| Formula | Symmetry | Case | Functional | Result | expt. |
|---|---|---|---|---|---|
| B1 lead monotelluride (PbTe) | - | - | DFT (PBEsol) | mean linear expansion coefficient α at 300 K 18.62 ppm/°C; Gruneisen gamma at 300 K 2.073; Cp (300 K) 51.08 J/(mol K); absolute entropy at 298.15 K 109.18 J/(mol K) | linear thermal expansion coefficient 20 10⁻⁶/K (rock-salt, 300 K), Grüneisen parameter 2.03 (rocksalt, temperature-independent value, diffraction), heat capacity 50.7 J/(mol K), standard entropy 110 J/(mol K) (altaite, 298.15 K) |
| CeMgRh2 | Fm-3m | - | a learned potential, quasi-harmonic to first order, at constant pressure, on a structure that the potential relaxed and DFT didn't | C_p at 300 K (MLIP) 97.2 J/(mol K) | - |
| HgTe3Y4 | Pm-3m | - | a learned potential, harmonic, at constant volume, on a structure that the potential relaxed and DFT didn't | harmonic phonon heat capacity at 298 K calculated with a machine-learned potential 193.6 J/(mol K) | - |
| B20 AlPt | - | - | DFT (PBEsol) | lowest zone-centre optic mode frequency (negative when imaginary) 98.68 cm^-1; mean linear expansion coefficient α at 300 K 9.252 ppm/°C; Gruneisen gamma at 300 K 2.155; Cp (300 K) 46.42 J/(mol K); absolute entropy at 298.15 K 61.90 J/(mol K) | - |
| BaFPZn | P4/nmm | element: Zn | PBEsol, harmonic | top-to-bottom frequency ratio of the lowest-lying gap in the PBEsol phonon spectrum (1 when there is no gap) 1.17; ZPE (PBEsol) 32.5 meV per atom; vibrational entropy at 298 K (PBEsol) 132.4 J/(mol K); constant-volume heat capacity at 298 K (PBEsol, harmonic approximation) 93.2 J/(mol K); mean vibration frequency ⟨ω⟩ of zinc atoms with the PBEsol functional 132 cm^-1; PBEsol rms displacement of Zn along one axis at 298 K 0.101 Å | - |
| KBaZrNbO6 | F-43m | - | a learned potential, harmonic, at constant volume, on a structure that the potential relaxed and DFT didn't | harmonic phonon heat capacity at 298 K calculated with a machine-learned potential 204 J/(mol K) | - |
| As3NaO12Sn2 | R-3 | element: Sn | r2SCAN+rVV10, harmonic, at constant volume | molar heat capacity at constant volume at 298 K (harmonic, r²SCAN) 326 J/(mol K) | - |
| fcc copper (Cu) | - | - | DFT (PBEsol) | mean linear expansion coefficient α at 300 K 13.95 ppm/°C; Gruneisen gamma at 300 K 2.009; Cp (300 K) 24.22 J/(mol K); absolute entropy at 298.15 K 31.33 J/(mol K) | linear thermal expansion coefficient 17 10⁻⁶/K (mean value), Grüneisen parameter 2 (295 K, from tabulated expansion), heat capacity 24.5 J/(mol K) (fcc, 293 K), standard entropy 33.3 J/(mol K) (from free-energy function at 298.15 K) |
| PtCu3 | Pm-3m | - | DFT (PBEsol) | lowest zone-centre optic mode frequency (negative when imaginary) 143.9 cm^-1; mean linear expansion coefficient α at 300 K 11.39 ppm/°C; Gruneisen gamma at 300 K 2.141; Cp (300 K) 97.64 J/(mol K); absolute entropy at 298.15 K 134.04 J/(mol K) | - |
| LiO2Tl | I41/amd | element: Li | r2SCAN, harmonic, at constant volume | molar heat capacity at constant volume at 298 K (harmonic, r²SCAN) 87.2 J/(mol K) | - |
| CdMg3S4 | Pmn21 | - | a learned potential, harmonic, at constant volume, on a structure that the potential relaxed and DFT didn't | harmonic phonon heat capacity at 298 K calculated with a machine-learned potential 176.0 J/(mol K) | - |
| LuZr2B6 | R-3m | - | DFT (PBEsol) | mean linear expansion coefficient α at 300 K 5.031 ppm/°C; Gruneisen gamma at 300 K 1.304; Cp (300 K) 149.31 J/(mol K); absolute entropy at 298.15 K 118.17 J/(mol K) | - |